First-principles data

Crystal & Space group & Case & experimental value & Theory & Result \\
\hline
CaCrP$_4$O$_{12}$ & No. 15 & - & - & r2SCAN+U shifted to the HSE06 gap & zero-frequency electronic refractive index 1.57; ε$_∞$ 2.46; n(589 nm) 1.58; birefringence Δn at long wavelengths 0.027; optical birefringence at 589 nm 0.029; ν$_d$ 74 \\
Mg$_2$Co$_3$Ga & No. 166 & (0001)-plane biaxial strain: -2% & - & DFT-r2SCAN & (0001) out-of-plane strain 0.864 % \\
α-BaZn$_2$As$_2$ & No. 62 & - & BaZn2As2 (tetragonal ThCr2Si2-type (beta), I4/mmm): band gap = 0.23 eV (ceramic, four-probe dc conductivity) & r2SCAN-L & calculated bandgap 0.5 eV \\
BaPdZrS$_3$ & No. 11 & - & - & DFT-r2SCAN & compression modulus 63 GPa \\